With AM05, we obtain for Pd (-1.5% equibiaxial strain in (111)) a volume of 14.2 Å³ per atom. In the lab, unstrained Pd (Fm-3m) shows a volume of 14.71 Å³/atom (diffraction). Calculations on β-quartz BeF2 with r2SCAN (remark: has imaginary modes; without LO-TO splitting) yield a top optical phonon of 890 cm⁻¹. With r2SCAN, we obtain for monoclinic ordered GaP0.5Sb0.5 [C2/m, No. 12] (remark: doubtful: it includes the strain energy of another functional's geometry) an energy of formation of 0.01 eV per atom. With r²SCAN+rVV10, we obtain for Ag2In2Te3S [C2] a shear modulus of 13.7 GPa, a Young's modulus of 37.3 GPa, a Poisson ratio of 0.36, a density of 5.79 g/cm³, a hydrostatic bulk modulus of 44.7 GPa and a universal anisotropy index of 1.1. With GFN1-xTB (tight binding), we obtain for rhombohedral ordered WS1.5Se0.5 [R3m, No. 160] (R3m ordering, 5% unlike pairs) (remark: doubtful: it includes the strain energy of another functional's geometry) an energy relative to the R3m order with 20% unlike pairs of 1.008 meV/atom. With HSE06, we obtain for CaMgAu2 [P4/mmm] an energy of formation of -0.64 eV per atom. Calculations on Y2PdIn3 [Pmm2] with r2SCAN yield a states at the Fermi level per eV per atom of its element (Y 4d) of 0.86, a states at the Fermi level per eV per atom of its element (Pd 4d) of 0.23, a states at the Fermi level per eV per atom of its element (In 5s) of 0.032 and a states at the Fermi level per eV per atom of its element (In 5p) of 0.30. Calculations on Hf5CuSb3 [P63/mcm] with r2SCAN yield a highest mode slope of 2.8 cm-1/GPa, a highest mode Gruneisen parameter of 1.71, a least Gruneisen parameter of modes from 50 cm-1 of 1.0 and a bulk modulus of 132 GPa. With r2SCAN, we obtain for hexagonal SrAg3Zn [P63/mmc, No. 194] a states at the Fermi level of 0.38 per eV per atom. Calculations on trigonal HfZrCTe [P-3m1, No. 164] with r2SCAN yield a volume of 17.9 Å³ per atom. With r2SCAN, we obtain for monoclinic Mg5Zn [Cm, No. 8] a unscreened plasma energy of free electrons of 6.88 eV, a least unscreened plasma energy over polarisations of 6.67 eV, a lowest plasmon of 11.20 eV, a plasmonic quality −ε1/ε2 at 633 nm of 2.8, a sunlight absorbed by an opaque piece of 11 % and a daylight through a 10 nm film of 20 %. Calculations on Sr4GeSi [R-3m] with r2SCAN yield an energy above hull of 7 meV/atom, a cohesive energy of 3.17 eV/atom and a density of 3.36 g/cm³. With r2SCAN, we obtain for tetragonal TbTiGe [P4/nmm, No. 129] (remark: 4f levels left out) a computed band gap of 0.00 eV. Calculations on trigonal RaSr2S3 [P-3m1, No. 164] with r²SCAN+rVV10 yield a volume of 29.9 Å³ per atom. With HSE06 with spin–orbit coupling, we obtain for Cu3TaTe2Se2 [Cmm2] a undoped Seebeck coefficient with scattering by density of states (900 K) of 912 μV/K. With r²SCAN+rVV10, we obtain for Cu2SiS3(010) on top of PbTe(110) a work of separation of 0.469 J/m², a shortest distance across of 2.52 Å and an interface dipole of 0.899 eV.